First-principles data

Q: What does r²SCAN+rVV10 give for KBa4Sb3O (space group I4/mcm) (at 300 K)?
A: The cubic force at classical thermal amplitudes (% of harmonic) is 21, the 4ph percentage of the scattering rate of heat-carrying modes is 16 and the percentage contribution of tunneling to thermal conductivity is 8.

Q: What does PBEsol+SOC give for NpGa$_2$ (space group Fd$\bar{3}$m, cubic)?
A: The DOS within ~0.2 eV of E$_F$ is 1.772 states/eV per atom, the maximum site-projected spin moment is 3.446 μ_B and the max. abs. orbital moment on a single atom is 2.690 μ_B.
In experiments on NpGa2 (P6/mmm), the ordered moment is 2.39 μB (for Np, Mössbauer spectroscopy and magnetization).

Q: What does r2SCAN meta-GGA give for Pd$_7$ZnP$_2$ (space group I4/mmm, tetragonal)?
A: The average atomic basin volume of palladium from Bader analysis is 16.0 Å^3, the average atomic basin volume of zinc from Bader analysis is 11.7 Å^3 and the average atomic basin volume of phosphorus from Bader analysis is 12.6 Å^3.

Task: estimate the r²SCAN+rVV10 result for cubic HfO$_2$(111)/trigonal BaMg$_2$Sb$_2$(0001).
Answer: work of separation 0.837 J/m2, minimum atom–atom distance between film and substrate 1.98 Å and dipole potential step across the interface -0.303 eV

Task: estimate the PET-OMat-S (machine-learned potential) result for Tl$_2$TeCl$_2$Br$_4$ (space group I4/m, tetragonal).
Answer: lowest optical phonon frequency at Γ (imaginary shown as negative) -27.08 cm^-1

Task: estimate the HSE06 hybrid DFT result for CdAl$_4$O$_7$ (space group C2/c, monoclinic).
Answer: electronic dielectric constant 2.78, refractive index 1.67, double refraction 0.039, electronic zero-frequency reflectivity R(0) 0.063 and electronic contribution to the polarizability 13.0 Å³ per formula unit

Q: What does r2SCAN meta-GGA give for Ca2CuAl2Si3 (space group P3m1)?
A: The mean formation energy of a set of vacancies is 1.57 eV.

Q: What does r2SCAN meta-GGA give for amorphous W51Hf39Ni10 (remark: a learned potential made the glass; some cells are partly ordered)?
A: The mass density is 15.7 g/cm³.

Task: estimate the r²SCAN+rVV10 result for Sr$_2$CaAs$_2$ (space group Ibam, orthorhombic) (at 600 K).
Answer: grain-interior phonon thermal conductivity parallel to a at 100 nm grain size 0.85 W m-1 K-1, lattice thermal conductivity along the b axis within a single 100 nm grain 0.59 W m-1 K-1 and phonon thermal conductivity in the c direction inside one 100 nm grain 0.84 W m-1 K-1

Task: estimate the r²SCAN+rVV10 with HSE06 band edges result for a native Se interstitial in BaIn$_2$Se$_4$ (space group Fddd, orthorhombic) (in the growth that favours it most).
Answer: E$_{form}$ (E$_F$ at midgap) 0.63 eV

Task: estimate the r2SCAN meta-GGA result for the (11-21) surface of TiPdGe (space group P-62m) (ending in 2 Ge over 2 Ti and, on the other side, ending in PdGe over Ti).
Answer: mean surface energy γ 1.58 J/m2 and directionally averaged mean tensile surface stress f 1.9 N/m

Task: estimate the r2SCAN meta-GGA result for glassy W$_{0.68}$Ti$_{0.17}$Al$_{0.15}$ (remark: a learned potential made the glass; some cells are partly ordered).
Answer: harmonic vibrational heat capacity per unit mass at 100 K 0.113 J/g·K, harmonic vibrational heat capacity per unit mass at 150 K 0.142 J/g·K, harmonic vibrational heat capacity per unit mass at 200 K 0.156 J/g·K, harmonic vibrational heat capacity per unit mass at 250 K 0.164 J/g·K, harmonic vibrational heat capacity per unit mass at 300 K 0.169 J/g·K and harmonic vibrational heat capacity per unit mass at 400 K 0.175 J/g·K

Task: estimate the r2SCAN meta-GGA result for Ba$_2$MgB$_6$O$_{12}$ (space group R$\bar{3}$, rhombohedral).
Answer: bulk modulus B$_0$ 68 GPa

Q: What does r2SCAN meta-GGA give for Mo$_8$Pd (space group I4/mmm, tetragonal) (on the lattice of Nb8Pd)?
A: The lowest optical phonon frequency at Γ (imaginary shown as negative) is 41.99 cm^-1.

Task: estimate the DFT-LDA result for ScGeSe$_3$ (space group Cmc2$_1$, orthorhombic) (-0.5% biaxial strain in the (010) plane).
Answer: DOS within ~0.2 eV of E$_F$ 0.285 states/eV per atom

Q: What does r2SCAN meta-GGA give for rubidium dysprosium double sulfate (space group Pnna, orthorhombic) (at 300 K)?
A: The v$_{median}$ of heat carriers along the axis of largest κ is 1.8 km/s and the median lifetime of phonons carrying heat along the best-conducting direction is 7.6 ps.

Q: What does AM05 give for BaSrOTe (space group P4/nmm) (1 + 1 superlattice)?
A: The electron band mass is 0.34 mₑ.

Q: What does r2SCAN meta-GGA give for Sr2Cu2ZnO2Se2 (space group I4/mmm)?
A: The √⟨u²⟩ per Cartesian component for Sr at 0 K is 0.041 Å, the √⟨u²⟩ per Cartesian component for Cu at 0 K is 0.060 Å, the √⟨u²⟩ per Cartesian component for Zn at 0 K is 0.045 Å, the √⟨u²⟩ per Cartesian component for O at 0 K is 0.061 Å and the √⟨u²⟩ per Cartesian component for Se at 0 K is 0.043 Å.

Task: estimate the r2SCAN meta-GGA result for Hf$_2$CoCuSn$_2$ (space group P3m1, trigonal).
Answer: computed VBM–CBM gap 0.00 eV

Task: estimate the r²SCAN+rVV10 result for PaHSI (space group R3m, rhombohedral).
Answer: Pa-projected spin moment magnitude from a calculation with spin-orbit coupling 0.68 μ_B and total spin moment (SOC included) 0.94 μB per formula unit

Task: estimate the r²SCAN+rVV10 result for AgInGeS4 (space group I-4).
Answer: atomic volume 24.2 Å3/atom

Q: What does r²SCAN+rVV10 give for Cs$_3$TlZn$_2$Br$_8$ (space group P$\bar{3}$m1, trigonal)?
A: The electron effective mass in the ab plane is 0.32 mₑ and the effective mass of electrons along the crystallographic c axis is 4.0 mₑ.

Task: estimate the r²SCAN+D3 result for zincblende cadmium(II) telluride.
Answer: atomic volume 34.7 Å3/atom
When it is measured, the volume is 34.01 Å³/atom (diffraction).

Task: estimate the r²SCAN+rVV10 result for Rb$_4$LiPa$_3$Te$_8$ (space group R$\bar{3}$m, rhombohedral).
Answer: Li-site V$_{zz}$ 0.00 ×10²¹ V/m²

Q: What does r2SCAN meta-GGA give for the (101) surface of Mg2ZnTe3 (space group Cc)?
A: The surface energy is 0.36 J/m2.

Task: estimate the DFT-LDA result for cobalt digermanide(101) surface (space group I4/mcm, tetragonal) (5.6 Å film).
Answer: E$_{vac}$ − E$_F$ 4.83 eV

Task: estimate the r2SCAN meta-GGA result for Zr$_{0.58}$N$_{0.34}$Pd$_{0.08}$ glass (remark: a learned potential made the glass; some cells are partly ordered).
Answer: Kubo–Greenwood electrical resistivity at 300 K 271 μΩ cm

Task: estimate the DFT (PBEsol) result for SnMg$_5$Se$_4$Te$_2$ (space group P3m1, trigonal).
Answer: computed direct gap E$_g$,dir 1.468 eV

Task: estimate the r²SCAN+rVV10 result for Cu2HgSiTe3S (space group Cm).
Answer: largest principal value of the r2SCAN BTE lattice thermal conductivity tensor at 300 K 1.48 W m-1 K-1

Task: estimate the r2SCAN meta-GGA result for Hf$_6$FeGa$_2$ (space group P$\bar{6}$2m, hexagonal).
Answer: shear modulus of elasticity 57.8 GPa, E 149 GPa, ν 0.29, ρ 12.2 g/cm³, bulk modulus 118 GPa and universal elastic anisotropy index 0.41

Q: What does PET-OMat-S (machine-learned potential) give for V9Ir (space group C2/m)?
A: The Hill shear modulus is 52.29 GPa, the Hill-averaged Young's modulus is 144.1 GPa, the Poisson's ratio (Voigt–Reuss–Hill average) is 0.378, the longitudinal sound velocity v$_l$ (polycrystalline) is 5.751 km/s, the shear sound speed (polycrystalline) is 2.550 km/s and the elastic Debye temperature θ$_D$ is 360.4 K.

Task: estimate the r²SCAN + SOC result for CuGaOS (space group P21/c) (remark: The undoped crystal's own electrons and holes change the coefficient by 10 μV/K or more up to 10¹⁹ per cm³ at 600 K and up to 10²⁰ at 900 K, and the second set's often at heavier doping and lower temperature too. Those values, of which some even have their sign reversed, hang on the gap, and on giving electrons and holes the same relaxation time. r2SCAN usually makes a gap too narrow. HSE06 gives these bands a gap of 1.33 eV).
Answer: intrinsic Seebeck coefficient along the least conductive principal axis at 600 K -160 uV/K and intrinsic Seebeck coefficient along the least conductive principal axis at 900 K -94 uV/K